{"compound": "RbNa2Sn2Cl7", "space_group": "Imm2", "method": "r2SCAN+rVV10", "energy above the convex hull [meV per atom]": 59, "cohesive energy (E_coh) [eV atom⁻¹]": 3.28, "density [g/cm3]": 3.04, "SOC-corrected formation energy [eV atom⁻¹]": -1.672}
{"compound": "CaMnSn2Br8", "space_group": "P2/m", "method": "r2SCAN+U+rVV10", "energy above the convex hull [meV per atom]": 52, "density [g/cm3]": 4.24, "SOC-corrected formation energy [eV atom⁻¹]": -1.245}
{"compound": "C2O2N2Br2", "space_group": "P212121", "method": "r2SCAN+rVV10", "energy above the convex hull [meV per atom]": 750, "cohesive energy (E_coh) [eV atom⁻¹]": 3.99, "density [g/cm3]": 2.82}
{"compound": "Ag8GeTe6", "space_group": "P1", "method": "r2SCAN+rVV10", "energy above the convex hull [meV per atom]": 14, "cohesive energy (E_coh) [eV atom⁻¹]": 3.02, "density [g/cm3]": 7.37, "SOC-corrected formation energy [eV atom⁻¹]": -0.055, "experimental value": "Ag8GeTe6 (F-43m): density 7.31 g/cm³ (theoretical density from X-ray cell), formation enthalpy -217.5 kJ/mol (EMF with solid Ag+ electrolyte)"}
{"compound": "Rb6NiSi2O8", "space_group": "P-1", "method": "r2SCAN+U", "energy above the convex hull [meV per atom]": 23, "density [g/cm3]": 3.92}
{"compound": "C18H16O3", "space_group": "P21", "method": "r2SCAN+rVV10", "energy above the convex hull [meV per atom]": 197, "cohesive energy (E_coh) [eV atom⁻¹]": 5.14, "density [g/cm3]": 1.41}
{"compound": "Li2CeYSe4", "space_group": "P2/m", "method": "r2SCAN", "energy above the convex hull [meV per atom]": 4, "cohesive energy (E_coh) [eV atom⁻¹]": 4.61, "density [g/cm3]": 4.77}
{"compound": "FrAgNpSe3", "space_group": "Cmcm", "method": "r2SCAN+rVV10", "energy above the convex hull [meV per atom]": 0.0, "density [g/cm3]": 7.28, "SOC-corrected formation energy [eV atom⁻¹]": -1.319}
{"compound": "pyrite-type PtN2", "method": "r2SCAN", "energy above the convex hull [meV per atom]": 359, "cohesive energy (E_coh) [eV atom⁻¹]": 4.74, "density [g/cm3]": 13.23, "SOC-corrected formation energy [eV atom⁻¹]": 0.345}
{"compound": "CsMnI2Br", "space_group": "I4cm", "method": "r2SCAN+U+rVV10", "energy above the convex hull [meV per atom]": 59, "density [g/cm3]": 4.60, "SOC-corrected formation energy [eV atom⁻¹]": -1.315}
{"compound": "Li2TiS3", "space_group": "C2/m", "method": "r2SCAN", "energy above the convex hull [meV per atom]": 0.0, "cohesive energy (E_coh) [eV atom⁻¹]": 4.34, "density [g/cm3]": 2.66}
{"compound": "K2TlPu3O12", "space_group": "R-3m", "method": "r2SCAN+U", "energy above the convex hull [meV per atom]": 144, "density [g/cm3]": 6.42}